Within r2SCAN+U, orthorhombic perovskite terbium orthoferrite (remark: 4f levels left out) is found to have a theoretical minimum direct energy gap of 2.68 eV.
Within HSE06, La4Ni3O8 [I4/mmm] is found to have a theoretical minimum direct energy gap of 1.75 eV.
(NH3OH)Cl [P21/c] was studied in HSE06, where its theoretical minimum direct energy gap equals 7.27 eV and its theoretical band gap including spin-orbit coupling equals 7.13 eV.
Within r2SCAN, Li2TlSb [Fm-3m] is found to have a theoretical minimum direct energy gap of 0.53 eV and a theoretical band gap including spin-orbit coupling of 0.13 eV.
Within HSE06, α-argentic fluoride [Pbca] is found to have a theoretical minimum direct energy gap of 2.68 eV. In experiments on it, the band gap is 2.2 eV (alpha-AgF2, ceramic, spectroscopic ellipsometry).
Within HSE06, Hg3UO6 [R-3] is found to have a theoretical minimum direct energy gap of 3.50 eV and a theoretical band gap including spin-orbit coupling of 3.17 eV.
Rb2NaIrBr6 [P-3m1] was studied in HSE06, where its theoretical minimum direct energy gap equals 3.10 eV, its theoretical band gap including spin-orbit coupling equals 2.90 eV and its theoretical smallest same-k valence-to-conduction gap with SOC equals 2.90 eV.
C6H18Si2Te [C2/c] was studied in HSE06, where its theoretical minimum direct energy gap equals 5.13 eV, its theoretical band gap including spin-orbit coupling equals 4.89 eV and its theoretical smallest same-k valence-to-conduction gap with SOC equals 5.08 eV.
Within HSE06, Na2CeI6 [R-3] is found to have a theoretical minimum direct energy gap of 2.05 eV, a theoretical band gap including spin-orbit coupling of 1.63 eV and a theoretical smallest same-k valence-to-conduction gap with SOC of 1.80 eV.
Ca3MoO6 [R-3] was studied in HSE06, where its theoretical minimum direct energy gap equals 4.02 eV and its theoretical band gap including spin-orbit coupling equals 4.01 eV.
Within HSE06, Ag2CdSiTe2Se2 [C2] is found to have a theoretical minimum direct energy gap of 1.59 eV.
Within r2SCAN+U, NaAg2CuF6 [P21/c] is found to have a theoretical minimum direct energy gap of 0.59 eV.
Within HSE06, SrMgP2O7 [P21/c] is found to have a theoretical minimum direct energy gap of 7.39 eV.
Within OFR2, CdCl2-type NiI2 [R-3m] is found to have a theoretical minimum direct energy gap of 0.90 eV. As measured, NiI2 (P-3m1) has a band gap of 1.65 eV (film, 1 layer, 5 K, scanning tunnelling spectroscopy).
C4H8AgBF4S2 [P-1] was studied in r2SCAN+rVV10, where its theoretical minimum direct energy gap equals 3.15 eV.
Bi2TeS2 [R3m] was studied in HSE06, where its theoretical minimum direct energy gap equals 1.36 eV and its theoretical band gap including spin-orbit coupling equals 0.52 eV.